Simulation summary

HSE06 gives AuGeAs2 (C2/m) (+1.5% biaxial strain in the (010) plane) a theoretical band gap of 0.00 eV.

HSE06 gives C6H10N2S2 (C2/c) a theoretical band gap of 2.75 eV.

HSE06 gives C6H16Br2GeP2 (C2/c) a theoretical band gap of 4.32 eV.

HSE06 predicts that WBTe3 (P-3m1) has a theoretical band gap of 1.37 eV.

r2SCAN+rVV10 gives MgCd2S3 (Cmc2_1) a theoretical band gap of 2.38 eV.

HSE06 gives C11H17FN8O3 (P-1) a theoretical band gap of 3.93 eV.

HSE06 gives a random substitutional alloy of SrCuTexS1−xF (x = 0.733) (P4/nmm) a theoretical band gap of 2.54 eV.

PBEsol+DMFT gives CrPt9Ag2 (P4/mmm) a theoretical band gap of 0.00 eV.

HSE06 predicts that KAgFe2Cl8 (P-3m1) has a theoretical band gap of 3.08 eV.

HSE06 gives Ba4RhIr2O10 (Cmc2_1) a theoretical band gap of 1.26 eV.

HSE06 gives Fr2PdH6 (Fm-3m) a theoretical band gap of 4.41 eV.

r2SCAN gives IrCo (Pm-3m) (remark: not the ground state) a theoretical band gap of 0.00 eV.

As measured, Ni3TeO6 (R3) has a band gap of 2.6 eV (single crystal, optical transmittance). r2SCAN0 predicts that Ni3TeO6 (R3) has a theoretical band gap of 5.01 eV.

In the lab, RhTeCl (C2/m) shows a band gap of 0.7 eV (295 K, transmission EELS excitation onset). rev-vdW-DF2 gives RhTeCl (C2/m) a theoretical band gap of 0.57 eV.

GW (G0W0 from r2SCAN) predicts that PbZnTe2 (R3m) (+1% biaxial strain in the (0001) plane) has a theoretical band gap of 1.25 eV.

HSE06 gives MgBeS2 (I-42d) a theoretical band gap of 4.18 eV.

HSE06 gives TlMnAuS2 (Cmme) a theoretical band gap of 1.49 eV.

HSE06 predicts that Ca4SbAsN (Cmcm) has a theoretical band gap of 0.00 eV.

DSH gives InAlPAs (P-4m2) a theoretical band gap of 2.07 eV.

In experiments on ZnSb2O6 (P42/mnm), the band gap is 3.31 eV (single crystal, 295 K, UV-vis absorption edge). HSE06 with spin-orbit coupling gives ordoñezite (ZnSb2O6) (on the r2SCAN structure) a theoretical band gap of 2.77 eV.

HSE06 gives KNaRuOsO6 (R-3) a theoretical band gap of 1.26 eV.

HSE06 gives ordered Cd0.5Zn0.5Te (Pmn2_1) a theoretical band gap of 1.74 eV.

HSE06 gives GeSbF5 (P1) a theoretical band gap of 5.62 eV.

PBEsol gives KLaHf2O6 (Amm2) a theoretical band gap of 3.48 eV.